DFT results

Crystal  Symmetry  System  Theory  Calculated bandgap [eV]  measured
As<sub>4</sub>Rh<sub>4</sub>Zr<sub>3</sub>  Pm  -  HSE06  0.00  -
K3Cd2SbO6  C2/m  -  DD-r2SCANH with spin-orbit coupling  4.68  -
Li<sub>2</sub>NbO<sub>4</sub>Tl  I-42m  -  PBEsol  3.16  -
tetragonal lead tin fluoride  -  -  HSE06  4.24  PbSnF4 (fluorite, Fm-3m): band gap 3.5 eV (quenched to room temperature)
AgPdY<sub>2</sub>  Fm-3m  -  r²SCAN  0.00  -
C2H4N4  P21/c  -  HSEsol  6.08  -
MnAs4S7  C2/m  -  HSE06  1.11  -
BiTe<sub>2</sub>  C2/m  -  HSE06  0.70  -
CrO<sub>6</sub>TiZr  P4<sub>2</sub>nm  -  HSE06  1.70  -
BaCaAs2  P-6m2  -  HISS  0.77  -
B-tantalum pentoxide  -  -1% biaxial strain parallel to (001)  HISS  5.57  unstrained Ta2O5 (phase not stated): band gap 4.0 eV (approximate)
strontium magnesium tungstate  C2/m  -  HSE06  4.48  Sr2MgWO6 (I4/m): optical gap 3.6 eV (at room temperature, from the onset of optical absorption)
Co<sub>2</sub>CuIn<sub>4</sub>Ni  Pmm2  -  HSE06  0.00  -
Be3ZnS2Te2  P3m1  -  WC  0.82  -
La2MoO6  I-42m  at 6 GPa  r2SCANh  4.65  La2MoO6 (I-42m) at ambient pressure: band gap 3.65 eV (powder, absorption edge from reflection spectrum)
ordered Sb<sub>0.5</sub>P<sub>0.5</sub>As<sub>2</sub>Al<sub>2</sub>  Imm2  at p = 6 GPa  mBEEF  0.00  -